compound	symmetry	case	functional	result	experiment
Li2ZnH	R-3m	-	r2SCAN meta-GGA	density ρ 2.94 g cm⁻³; cohesive energy (E$_{coh}$) 1.98 eV/atom; DOS(E$_F$) 0.192 per eV per atom	-
bismuth oxyselenide (Bi$_2$O$_2$Se)	I4/mmm	-	r2SCAN meta-GGA	density ρ 9.42 g cm⁻³; E$_{hull}$ (compound itself excluded from the hull) -49 meV per atom; cohesive energy (E$_{coh}$) 3.58 eV/atom	-
Tl$_3$In$_3$Se$_2$S$_4$	R$\bar{3}$m	-	r2SCAN meta-GGA	density ρ 6.83 g cm⁻³; E$_{hull}$ (compound itself excluded from the hull) 16 meV per atom; cohesive energy (E$_{coh}$) 3.20 eV/atom	-
ordered CuIn$_{0.5}$Ga$_{0.5}$S$_2$	I$\bar{4}$	-	r2SCAN meta-GGA	atomic volume 19.9 Å^3/atom	-
Ga$_2$AsI	Cm	freestanding sheet, 2-layer	rVV10	cleaving energy 0.34 J/m2	-
SrIrF$_7$	C2/m	-	DFT (PBE)	calculated minimum direct energy gap 0.15 eV	-
GaAl$_2$P$_2$As	P3m1	ε$_{biax}$ = +1% in the (0001) plane	PBEsol+D3(BJ)	m$_e$* 0.32 m_0	-
CH$_5$PO	C2/m	-	HSE06+D3	heat of formation -0.31 eV/atom	-
La-1111 (LaFeAsO)	P4/nmm	double counting: following, kelvin: 600	PBEsol+DMFT at 600 K, paramagnetic	DMFT gap in the paramagnetic phase 0.0 eV; largest PM-state long-lived site magnetic moment along one axis calculated with DMFT 2.9 μB; maximum root-mean-square z component of the instantaneous local moment in DMFT 3.09 μB	-
TiTaC$_2$	P4/mmm	uniaxial [100] strain of -1%	r2SCAN meta-GGA	softest optical mode frequency at q = 0 (negative if unstable) 239.2 cm⁻¹	-
PrBS$_3$	P$\bar{1}$	-	r2SCAN meta-GGA	atomic volume 23.6 Å^3/atom	PrBS3 (Pna21): volume 20.15 Å³/atom (295 K, diffraction)
ordered InAl$_{0.5}$Ga$_{0.5}$O$_3$	R3	-	DFT (PBEsol)	static dielectric constant κ 13.8	-
TlAlSi3P4	Cm	-	r2SCAN+rVV10	density ρ 3.80 g cm⁻³; cohesive energy (E$_{coh}$) 4.08 eV/atom	-
La$_2$CeO$_4$Cl$_2$	I4/mmm	temperature: 300	Boltzmann equation in PET-OMat (on a structure that the potential relaxed and DFT didn't)	MFP below which phonons contribute 50% of κ$_{lat}$ at 300 K (ML potential, BTE) 8.4 nm	-
TiSSe	-	sheet, on the lattice of MoSSe	SCAN	calculated lowest direct bandgap 0.344 eV	-
LiBeSi$_3$N$_5$	P2$_1$	-	HSE06 hybrid DFT	calculated E$_{gap}$ 6.29 eV	-